According to r2SCAN+rVV10, SnICl [Pmn21] (remark: without LO-TO splitting) has a highest phonon wavenumber at q = 0 (without LO–TO splitting) of 241 cm-1.

At the GGA-PBEsol level, delta′-niobium nitride [P63/mmc] (+2% equibiaxial strain in (0001)) (remark: without LO-TO splitting) shows a highest phonon wavenumber at q = 0 (without LO–TO splitting) of 644 cm-1.

At the GGA-PBEsol level, MgS [P63mc] (remark: without LO-TO splitting) shows a highest phonon wavenumber at q = 0 (without LO–TO splitting) of 394 cm-1. As measured, MgS (Fm-3m) has a highest zone-centre phonon of 240 cm⁻¹ (infrared spectroscopy).

At the r2SCAN+rVV10 level, B2O3 [C2] (remark: without LO-TO splitting) shows a highest phonon wavenumber at q = 0 (without LO–TO splitting) of 1580 cm-1.

According to SevenNet-0 (machine-learned potential), ordered Hf0.75Zr0.25Se2 [P-42m] (remark: without LO-TO splitting) has a highest phonon wavenumber at q = 0 (without LO–TO splitting) of 198 cm-1.

At the GGA-PBEsol level, TiRhCoAl [P4mm] (remark: without LO-TO splitting) shows a highest phonon wavenumber at q = 0 (without LO–TO splitting) of 400 cm-1.

At the PET-OMAD-S (machine-learned potential) level, NbRuSb half-Heusler (remark: without LO-TO splitting) shows a highest phonon wavenumber at q = 0 (without LO–TO splitting) of 219 cm-1.

According to GGA-PBEsol, perovskite potassium zinc fluoride (remark: without LO-TO splitting) has a highest phonon wavenumber at q = 0 (without LO–TO splitting) of 423 cm-1. Experimentally, it has a highest zone-centre phonon of 408.1 cm⁻¹ (single crystal, infrared reflectivity at room temperature).

At the GGA-PBEsol level, CaMgSi2O6 [R-3] (remark: without LO-TO splitting) shows a highest phonon wavenumber at q = 0 (without LO–TO splitting) of 791 cm-1. Experimentally, CaMgSi2O6 (C2/c) has a highest zone-centre phonon of 1074 cm⁻¹ (powder, FTIR absorption peak).

According to r2SCAN+rVV10, Ga2S3 (gallium(III) sulfide) [Pmmn] (remark: without LO-TO splitting) has a highest phonon wavenumber at q = 0 (without LO–TO splitting) of 445 cm-1. As measured, Ga2S3 (Cc) has a highest zone-centre phonon of 407 cm⁻¹ (powder, Raman scattering).

According to PET-OMAD-S (machine-learned potential), LaB2C2 [P4/mbm] (remark: without LO-TO splitting) has a highest phonon wavenumber at q = 0 (without LO–TO splitting) of 1285 cm-1.

At the r²SCAN level, HfZrCSi [P4/mmm] (remark: without LO-TO splitting) shows a highest phonon wavenumber at q = 0 (without LO–TO splitting) of 467 cm-1.

According to GGA-PBEsol, zinc-blende boron arsenide (remark: without LO-TO splitting) has a highest phonon wavenumber at q = 0 (without LO–TO splitting) of 691 cm-1. In experiments on it, the highest zone-centre phonon is 697.7 cm⁻¹ (zinc blende, single crystal, Raman spectroscopy).

According to r2SCAN+rVV10, Cs2TeSe2 [Cmc21] (remark: without LO-TO splitting) has a highest phonon wavenumber at q = 0 (without LO–TO splitting) of 219 cm-1.

According to GGA-PBE, AlB2-type hafnium diboride (remark: without LO-TO splitting) has a highest phonon wavenumber at q = 0 (without LO–TO splitting) of 804 cm-1.

At the MACE-MPA-0 (machine-learned potential) level, Co4InGe3 [R3] (remark: without LO-TO splitting) shows a highest phonon wavenumber at q = 0 (without LO–TO splitting) of 266 cm-1.